DFT (r2SCAN) gives rhombohedral KBCH₆ [R3m, no. 160] a volume of 11.8 Å³/atom.

Experimentally, unstrained InP (F-43m) has a volume of 25.03 Å³/atom (diffraction). DFT (PBEsol) predicts that ZB indium phosphide (-1.5% uniaxial strain along [001]) has a volume of 25.2 Å³/atom.

DFT (r2SCAN) predicts that hexagonal TaRhSn [P6₃/mmc, no. 194] has a volume of 17.2 Å³/atom.

DFT (r2SCAN) gives triclinic Rb₆Hg₃Ge₄O₁₂ [P1, no. 1] a volume of 19.5 Å³/atom.

DFT (r2SCAN) predicts that hexagonal LiSmS₂ [P6₃mc, no. 186] has a volume of 21.8 Å³/atom.

Experimentally, WOCl4 (I4) has a volume of 23.94 Å³/atom (diffraction). rev-vdW-DF2 gives tetragonal tungsten oxytetrachloride [I4, no. 79] a volume of 23.4 Å³/atom.

rev-vdW-DF2 predicts that monoclinic RbAsS₂ [Cc, no. 9] has a volume of 31.1 Å³/atom.

Experimentally, Fe3O3(PO4) (R3m) has a volume of 11.54 Å³/atom (diffraction). DFT (r2SCAN) gives grattarolaite (Fe₃O₃(PO₄)) a volume of 11.5 Å³/atom.

r²SCAN+rVV10 predicts that trigonal BaSr₂GeBr₂ [P3̄m1, no. 164] has a volume of 31.9 Å³/atom.

As measured, Cs2HgI4 (P21) has a volume of 50.80 Å³/atom (diffraction). DFT (PBE) gives monoclinic cesium tetraiodomercurate [P2₁/m, no. 11] a volume of 54.1 Å³/atom.

PET-OMAD-S (machine-learned potential) gives γ-molybdenum monocarbide [P6̄m2, no. 187] a volume of 10.2 Å³/atom.

DFT (r2SCAN) gives GaAl4 [Cmcm] a volume of 16.2 Å³/atom.

In experiments on unstrained ScS (Fm-3m), the volume is 17.23 Å³/atom (diffraction). DFT (r2SCAN) gives rock salt scandium monosulfide (+1.6% uniaxial strain along [001]) a volume of 17.9 Å³/atom.

PET-OMat-S (machine-learned potential) gives monoclinic ordered PdTe₀.₅S₁.₅ [P2₁, no. 4] a volume of 19.0 Å³/atom.

DFT (r2SCAN) predicts that trigonal CaEu₂Cl₆ [P3̄, no. 147] has a volume of 24.9 Å³/atom.

r²SCAN+U predicts that trigonal YNiF₇ [P312, no. 149] has a volume of 14.3 Å³/atom.